DFT results

PBE+D3(BJ) predicts that ordered ZnSe0.5S0.5 (P3m1, #156) ((4+4) SL) has a V/N of 21.0 Å3/atom.
DFT-PBE gives GaZr2AsS2 (P-4m2, #115) a formation enthalpy of -1.21 eV atom⁻¹.
As measured, ZnS (F-43m) has a volume of 20.51 Å³/atom (diffraction). DFT-PBEsol predicts that zinc-blende ZnS (F-43m) has a V/N of 19.2 Å3/atom.
PET-MAD predicts that the Y3Cu4Si4(121) surface (Immm, #71) has a transition-state energy for H2 dissociation (MLIP energies and geometries) of 0.22 eV, an adsorption energy of intact H2 from a machine-learned potential, with geometries optimized by the same potential of -0.14 eV and an E_ads(dissociated H2, adjacent fragments, MLIP//MLIP) of -0.34 eV.